Simulation summary

| Compound | Symmetry | Method | Result | experiment |
|---|---|---|---|---|
| ilmenite-type MgGeO3 | R-3 | PBEsol | isotropically averaged linear thermal expansion coefficient (TEC) at room temperature 7.490 10⁻⁶/K; linear thermal expansion coefficient perpendicular to the c axis at room temperature 6.679 10⁻⁶/K; c-axis coefficient of thermal expansion (CTE) at room temperature 9.113 10⁻⁶/K; Grüneisen γ(300 K) 1.300; constant-pressure heat capacity (Cp) at room temperature 90.30 J/(mol K); standard entropy at 298.15 K 71.20 J/(mol K) | linear thermal expansion coefficient = 7.77 10⁻⁶/K (333 K, X-ray powder diffraction), linear thermal expansion coefficient = 6.84 10⁻⁶/K (in the basal plane, 315 K, X-ray powder diffraction); MgGeO3 (phase not stated): standard entropy = 70.5 J/(mol K) (298 K) |
| ordered RbI0.75Br0.25 | Pm-3m | PET-OMAD-S (machine-learned potential) | isotropically averaged linear thermal expansion coefficient (TEC) at room temperature 52.88 10⁻⁶/K; Grüneisen γ(300 K) 1.942; constant-pressure heat capacity (Cp) at room temperature 54.12 J/(mol K); standard entropy at 298.15 K 118.58 J/(mol K) | - |